First-principles data

crystal & space group & lab value & functional & result \\
\hline
HgGaBSe$_4$ & Pc & - & r2SCAN+rVV10 & computed E$_g$ (direct) 1.64 eV \\
CH3NH3F & R3m & - & HSE06 & computed E$_g$ (direct) 8.46 eV \\
Cs$_2$(N$_3$)Br & P4/mmm & - & HSE06 & computed E$_g$ (direct) 5.17 eV \\
SrBe2N2 & I4/mcm & - & HSE06 & computed E$_g$ (direct) 3.25 eV \\
calcite-type AlBO3 & R-3c & - & HSE06 & computed E$_g$ (direct) 8.06 eV \\
BOF & Pca21 & - & HSE06 & computed E$_g$ (direct) 11.32 eV \\
Na$_2$MgGeTe$_4$ & I$\bar{4}$2m & - & HSE06 & computed E$_g$ (direct) 0.87 eV \\
Na2FeSiSe4 & I-4 & - & HSE06 & computed E$_g$ (direct) 3.03 eV \\
BiScO$_4$ & P2/c & - & HSE06 & computed E$_g$ (direct) 2.66 eV \\
KNa4(CN2)2(N3) & C2/m & - & r2SCAN & computed E$_g$ (direct) 3.46 eV \\
AgBiO$_2$ & C2/m & - & HSE06 & computed E$_g$ (direct) 3.25 eV \\
Na$_2$Ca$_2$(CO$_3$)$_3$ & Amm2 & optical gap = 6.05 eV (powder, UV cutoff edge in diffuse reflectance), density = 2.63 g/cm³ (shortite) & HSE06 & computed E$_g$ (direct) 6.57 eV; density 2.60 g cm⁻³; formation energy with respect to competing phases -5 meV per atom \\